| Formula | Space group | System | experiment | Method | Remark | Result |
|---|---|---|---|---|---|---|
| Ba3AlAs3 | Cmce | - | volume 32.33 Å³/atom (200 K, diffraction) | r2SCAN+rVV10 | - | cell volume per atom 32.4 Å^3/atom |
| LuBr3 | P63/mmc | - | LuBr3 (rhombohedral, R-3): density 5.17 g/cm³ | r2SCAN+D4 | - | density ρ 2.47 g cm⁻³; energy relative to the most stable decomposition products 148 meV per atom |
| 1T-ZrS2 | P-3m1 | - | static permittivity 34.5 (CdI2 type, in the basal plane, 298 K, from oscillator fit to reflectance, infrared reflectance) | r²SCAN | - | εs 29.8 |
| Cd4Te3Se | Cm | - | - | PET-OMAD-S (machine-learned potential) | - | cell volume per atom 32.7 Å^3/atom |
| TlF | I-43d | - | TlF (Pbcm): formation enthalpy -1.683 eV/atom (298 K) | r2SCAN+rVV10 | - | formation energy per atom -1.71 eV/atom |
| Nb3Ga2 | P4/mbm | - | - | r2SCAN, from the optical spectrum | - | free-carrier plasma frequency ωp 3.71 eV |
| YPtIn2 | Cmcm | - | - | r2SCAN, from the optical spectrum | - | free-carrier plasma frequency ωp 3.93 eV |
| γ-GaSe | - | 2D sheet, 4 ML | - | PBE+D3(BJ) | - | energy of cleavage 0.31 J/m2 |
| BaZrTe6 | Amm2 | sheet, 2 layers | - | PBE+D3(BJ) | - | energy of cleavage 0.55 J/m2 |
| BaMnO2 | Ima2 | - | - | r²SCAN | - | density ρ 5.45 g cm⁻³; energy relative to the most stable decomposition products 172 meV per atom; atomization energy per atom 4.99 eV/atom |
| BN | Fmm2 | ε_biax = +3% in the (010) plane | unstrained BN (F-43m): volume 5.91 Å³/atom (diffraction) | LDA | - | cell volume per atom 9.3 Å^3/atom |
| KCoF4 | Pmm2 | - | - | HSE06 | - | maximum on-site magnetic moment 3.14 μB; net magnetization 0.09 T; energy change from FM to the most stable non-FM ordering -77 meV per magnetic atom |
| TbSc4S5 | R-3m | - | - | linear response in r2SCAN | - | electron-phonon coupling constant λ 0.86 |
| HfTiN2 | P-6m2 | - | - | LDA | - | cell volume per atom 10.1 Å^3/atom |
| ZrGeSb | P4/nmm | - | - | GGA-PBEsol | - | computed energy gap 0.00 eV |
| Ca4S3O | Pm-3m | - | - | revPBE+D3(BJ) | doubtful: the cell and its end members may not have kept one structure | formation energy referenced to the Fm-3m phases of CaO and CaS 177.0 meV per atom |
| Li3Ag3Mn2Cl10 | C2/m | - | - | r2SCAN+U+rVV10 | - | computed energy gap 3.52 eV |
| CsMg4Bi3 | P4/mmm | - | - | HSEsol | - | net spin moment 0.00 μ_B/atom |
| hexagonal Na3P | - | ε_biax = +2% in the (0001) plane | - | GW (G₀W₀@PBE) | - | computed energy gap 0.92 eV |
| L12 LaPd3 | - | - | - | GGA-PBE | doubtful | average DOS within approximately ±0.2 eV of the Fermi level 0.254 states/eV per atom |
| Cs2TeBr6 | P-3m1 | - | - | r²SCAN | - | net spin moment 0.00 μ_B/atom |
| CaC2-II | - | (010) surface plane, 8.2 Å thin film | - | PBE0@PBE | - | valence band maximum below the vacuum level 6.62 eV |
| CaAl2O4 | C2 | - | CaAl2O4 (orthorhombic): density 2.98 g/cm³ (single crystal) | r²SCAN | - | density ρ 2.92 g cm⁻³; energy relative to the most stable decomposition products 38 meV per atom; atomization energy per atom 6.24 eV/atom |
| KNb3O8 | Cmcm | compare: mixture | volume 14.91 Å³/atom (diffraction) | RPBE | - | V_RPBE 16.31 Å^3/atom; RPBE enthalpy of formation ΔHf at 0 K -2.514 eV/atom |